Computed values

[r2SCAN+DMFT at 600 K with a fixed double counting] TiTaNb4Mn9Sn5 [I-4], double counting: fixed, bands: r2scan, kelvin: 600: smaller of the magnetic-ion shares of the valence and conduction band edge states in DMFT, taken as 0 when no gap exists or a wide band sets it = 0.00 %
[HSE06 + SOC] Bi2O3 [P63mc, hexagonal], conduction-band electrons: peak relaxation-time-normalized power factor at room temperature = 6.4 ×10¹⁰ W/(m K² s), peak relaxation-time-normalized power factor at 600 K = 18 ×10¹⁰ W/(m K² s), peak relaxation-time-normalized power factor at 900 K = 30 ×10¹⁰ W/(m K² s)
[HSE06] ordered BeCdSe0.5Te1.5 [Fmm2, orthorhombic]: theoretical E_gap = 2.2 eV
[r2SCAN, with independent particles] Bi6VO12 [R-3, rhombohedral]: optical constant k of the film at 365 nm = 0.62, refractive index n of the film at 365 nm = 2.74
[r2SCAN] Ba2Ag3AuZn4 [P-4m2, tetragonal]: average Bader charge of Ba = 1.28 e, average Bader charge of Ag = -0.60 e, average Bader charge of Au = -0.92 e, average Bader charge of Zn = 0.04 e
[r2SCAN] CaCu2F8 [I422, tetragonal]: bulk-to-shear modulus ratio = 5.96, speed of longitudinal sound waves = 3.61 km s⁻¹, v_t = 1.34 km s⁻¹, Debye velocity = 1.52 km s⁻¹, Debye temperature T_D = 191 K, lower limit of lattice thermal conductivity = 0.63 W/(m·K)
[r2SCAN] EuRh3B2 [P6/mmm, hexagonal], recoil-free γ-ray resonance absorption by europium-151: Eu Mössbauer isomer shift with respect to EuF3 = -6.0 mm/s, Eu quadrupole interaction eQV_zz = 44.26 mm/s, V_zz(Eu) = 35.2 ×10²¹ V/m², (V_xx − V_yy)/V_zz at the Eu site = 0.00
[r2SCAN] Lu2NS [P63/mmc, hexagonal]: unscreened Drude ħω_p = 4.18 eV, minimum unscreened ħω_p over polarizations = 2.02 eV, first (lowest) plasmon energy = 17.46 eV, solar absorptance α_s (opaque) = 58 %, width of the photon-energy range with hyperbolic dispersion = 0.67 eV
[r2SCAN+rVV10] CaSn2N2 [R-3m, rhombohedral], (0001) facet, Sn-terminated, with N beneath: surface energy = 0.2 J m-2
[r2SCAN+U+rVV10 shifted to the HSE06 gap] CdMn3Br8 [R-3m]: n_⊥c (λ = 589 nm) = 2.02, c-axis refractive index at 589 nm = 1.97
[r2SCAN] Mo2CrB2 [P4/mbm, tetragonal]: bulk modulus = 291 GPa
[r2SCAN] SmPd3S4 [Pm-3n, cubic]: 5d-projected local density of states at the Fermi level per eV per samarium atom = 0.023, 4d-projected local density of states at the Fermi level per eV per palladium atom = 0.53, 3p-projected local density of states at the Fermi level per eV per sulfur atom = 0.31
[r2SCAN] MgCO3 [P321, trigonal], T = 600 K: frequency ω at which the normalized cumulative κ_L reaches 50% = 129 cm⁻¹, frequency ω at which the normalized cumulative κ_L reaches 90% = 254 cm⁻¹
[r2SCAN] IrCu6Zn10 [P-31m]: ρλ along the worst axis = 13.4 ×10⁻¹⁶ Ω m²
[r2SCAN] MgAuSb [F-43m, cubic], (210) facet: surface energy = 0.7 J m-2
[r2SCAN+U+rVV10] Mg5FeCl12 [C2/m, monoclinic]: magnetization = 0.12 T
[r2SCAN] La6Ag2Zn [P-3m1, trigonal] (remark: metallic, and in good metals electrons carry most of the heat): bulk-to-shear modulus ratio = 2.64, speed of longitudinal sound waves = 2.99 km s⁻¹, v_t = 1.50 km s⁻¹, Debye velocity = 1.68 km s⁻¹, Debye temperature T_D = 160 K, lower limit of lattice thermal conductivity = 0.34 W/(m·K)
[OFR2] LaSc2O4 [Fd-3m, cubic], neutral interstitial O, 56-atom supercell, elemental reference states (remark: doubtful: it includes the strain energy of another functional's geometry): formation energy E_f = -6.1 eV
[HSE06] PdVSe4 [C2/m, monoclinic]: theoretical E_gap = 0.0 eV
[HSE12s] Mg15Sc [P-6m2, hexagonal]: DOS within ~0.4 eV of E_F = 0.414 states/eV per atom
[rev-vdW-DF2] YNi2B2C [I4/mmm, tetragonal]: C33 = 273 GPa, C44 = 62.4 GPa, C66 = 130 GPa [observed: C33 = 261 GPa (300 K, ultrasound), C44 = 64.3 GPa (77 K, ultrasonic phase method), C66 = 143 GPa (single crystal, 300 K, ultrasonic time of flight)]
[r2SCAN+rVV10] Ni (001) deposited on Ru-terminated caesium chloride-type RuSi (111): equilibrium interfacial distance d_0 = 1.85 Å
[r2SCAN+rVV10 and r2SCAN] Sr5CaSe6 [C2/m, monoclinic]: hole Fröhlich parameter α_h = 2.10, h⁺ polaron binding energy = 57 meV, effective mass of the hole polaron = 1.2 m_0, mean polar LO phonon energy = 27 meV
[r2SCAN] Rh2PdSi2 [P4/mbm]: minimum Rh–Si interatomic distance = 2.44 Å, minimum Pd–Si interatomic distance = 2.63 Å
[r2SCAN shifted to the HSE06 gap] LiAlP4O12 [Pbcn, orthorhombic]: n_a(589 nm) = 1.53, RI at 589 nm (along b) = 1.53, c-axis refractive index at 589 nm = 1.55
[r2SCAN + SOC] In7AlP8 [F-43m]: S_undoped(900 K) = -419 μV K⁻¹
[r2SCAN] Ti2AlN [R3m]: interband imaginary permittivity ε″ at 3 eV = 14, interband imaginary permittivity ε″ at 5 eV = 15
[HSE06 + SOC] CaBi2O4 [C2/m, monoclinic], hole carriers: peak relaxation-time-normalized power factor at room temperature = 14 ×10¹⁰ W/(m K² s), peak relaxation-time-normalized power factor at 600 K = 28 ×10¹⁰ W/(m K² s), peak relaxation-time-normalized power factor at 900 K = 38 ×10¹⁰ W/(m K² s)
[r2SCAN] Cr3Fe [P2/m, monoclinic]: theoretical E_gap = 0.0 eV
[r2SCAN+rVV10] GeTeCl2 [Pnna]: mean Bader atomic volume of germanium = 15.6 Å^3, mean Bader atomic volume of tellurium = 42.1 Å^3, mean Bader atomic volume of chlorine = 33.8 Å^3
[HSE06] InGaAl5P7 [R3m, rhombohedral]: C33 = 172.8 GPa, C44 = 42.90 GPa, ν (Hill average) = 0.263, theoretical Vickers hardness (H_v, empirical model) = 7.375 GPa, isotropic aggregate V_P = 7.111 km s⁻¹, transverse sound velocity v_t of the polycrystalline aggregate = 4.035 km s⁻¹
[r2SCAN] NiFe2B2N2Se2S [Pc, monoclinic] (remark: the magnetic order is undecided): maximum on-site magnetic moment = 2.90 μB, magnetization = 0.00 T, Fermi-level spin polarization magnitude = 0.00 %, energetic preference for ferromagnetism over the lowest-lying alternative ordering = -113 meV per magnetic atom